First-principles data

In the lab, unstrained LaZn (Pm-3m) shows a volume of 26.37 Å³/atom (diffraction).
Q: What does PET-OMat-S (machine-learned potential) give for LaZn in Pm-3m (biaxially strained by -0.5% in the (110) plane)?
A: The mean atomic volume is 26.4 Å3/atom.

Task: estimate the PBE+D3(BJ) result for a sheet of TiSSe in R3m (thickness 1 layer).
Answer: cleaving energy 0.47 J m⁻²